Simulation summary

DFT-r2SCAN gives Sr3Pd8Cu (R3m) an electrons per atom (filled shells, Pd 4d) of 9.5, a band centre from the Fermi level (filled shells, Pd 4d) of -2.53 eV, an electrons per atom (filled shells, Cu 3d) of 9.9 and a band centre from the Fermi level (filled shells, Cu 3d) of -1.98 eV.
DFT-r2SCAN gives Sr2B2O5 (P21/c) (at 300 K) a lattice thermal conductivity of 2.3 W/(m K), an isotopically pure lattice thermal conductivity of 2.3 W/(m K), a lattice thermal conductivity in 100 nm grains of 1.7 W/(m K), a lattice thermal diffusivity of 1.1 mm²/s, an isochoric heat capacity of 2.02 MJ/(m³ K) and a heat capacity weighted anharmonic linewidth percent of frequency of 3.0.
PBEsol+DMFT predicts that the zirconium titanium tin germanide Zr₃Ti₃Sn₂Ge (P6̄2m) has a largest lasting moment of a d shell in the paramagnet of 0.148 μB, a largest instantaneous moment of a d shell of 1.649 μB and a mass enhancement of the quasiparticles of 1.140.
DFT-r2SCAN gives RbPtTeO6 (P312) an electrons per atom (filled shells, Rb 4p) of 6.0, a band centre from the Fermi level (filled shells, Rb 4p) of -8.64 eV, an electrons per atom (filled shells, Pt 5d) of 7.3, a band centre from the Fermi level (filled shells, Pt 5d) of -4.39 eV, an electrons per atom (filled shells, Te 5s) of 0.8 and a band centre from the Fermi level (filled shells, Te 5s) of -9.82 eV.
PBEsol + spin-orbit coupling gives L12 Ir₃Ti a phonon-limited resistivity at 300 K of 13 μΩ cm.
r2SCAN+rVV10 predicts that the KHoS₂(101̄4) [R3̄m]/Bi₂O₂Se(103) [I4/mmm] interface has a work of separation of 1.04 J/m², a shortest distance across of 2.24 Å and an interface dipole of -0.219 eV.
DFT-HSE06 gives the praseodymium manganese germanide PrMn₂Ge₂ (I4/mmm) a density of states within about 0.2 eV of the Fermi level of 0.321 states/eV per atom, a spin polarisation near the Fermi level of -28.75 % and a largest spin moment on one atom of 3.721 μB. As measured, it has an ordered moment of 3.23 μB (for Mn, 10 K, neutron diffraction).
DFT-HSE06 predicts that W vacancy in YWN3 (P21/m) has a transition level above valence band (+4/+2) of 0.48 eV, a transition level below conduction band (+4/+2) of 1.91 eV, a transition level above valence band (+2/+1) of 1.73 eV, a transition level below conduction band (+2/+1) of 0.66 eV, a transition level above valence band (+1/0) of 1.90 eV and a transition level below conduction band (+1/0) of 0.49 eV.
r2SCAN shifted to the HSE06 gap gives Nd2NCl3 (Pbcn) a refractive index at long wavelengths of 2.02, an electronic permittivity of 4.09, a refractive index at 589 nm of 2.08, a birefringence at long wavelengths of 0.056, a birefringence at 589 nm of 0.067 and a Abbe number of 25.
r2SCAN + spin-orbit coupling gives Li3DySb2 (P-3m1) (remark: The undoped crystal's own electrons and holes change the coefficient by 10 μV/K or more up to 10¹⁹ per cm³ at 300 K, up to 10²⁰ at 600 K and up to 10²⁰ at 900 K, and the second set's often at heavier doping and lower temperature too. Those values, of which some even have their sign reversed, hang on the overlap, and on giving electrons and holes the same relaxation time. r2SCAN can close a real gap. In the DFT code and without spin-orbit coupling, HSE06 gives these bands a gap of 0.12 eV) a undoped Seebeck coefficient (a, 300 K) of -103 μV/K, a undoped Seebeck coefficient (a, 600 K) of -111 μV/K, a undoped Seebeck coefficient (a, 900 K) of -102 μV/K, a undoped Seebeck coefficient (c, 300 K) of 33 μV/K, a undoped Seebeck coefficient (c, 600 K) of 54 μV/K and a undoped Seebeck coefficient (c, 900 K) of 66 μV/K.
DFT-r2SCAN predicts that intermetallic Cu₂HfIn (P6₃/mmc) has a nearest neighbours (Cu–Cu) of 2.44 Å, a nearest neighbours (Cu–In) of 2.63 Å and a nearest neighbours (Cu–Hf) of 2.77 Å.
DFT-r2SCAN predicts that crystalline WYN2 on amorphous HfO2 with 4.5 O/nm² between them (remark: a learned potential made the glass) has a work function of the parted electrode of 3.912 eV.
DFT-r2SCAN predicts that Mg2Pt2Al (Immm) has a unscreened plasma energy of free electrons of 6.68 eV, a least unscreened plasma energy over polarisations of 4.94 eV, a lowest plasmon of 10.59 eV, a plasmonic quality −ε1/ε2 at 633 nm of 1.1 and a sunlight absorbed by an opaque piece of 34 %.
DFT-r2SCAN predicts that intermetallic HfRuPtAl (I4̄m2) has a states at Fermi level with spin-orbit coupling of 0.21 per eV per atom and a cohesive energy with spin-orbit coupling of 6.19 eV/atom.
DFT-r2SCAN gives intermetallic Fe₂PdPt₃ (Fddd) a resistivity times mean free path along worst axis of 16.0 ×10⁻¹⁶ Ω m² and a spin polarisation of current of 61 %.
DFT-r2SCAN gives intermetallic LaCu₆Al₆ (Immm) a mean Bader basin volume (La) of 20.6 Å³, a mean Bader basin volume (Cu) of 16.2 Å³ and a mean Bader basin volume (Al) of 12.5 Å³.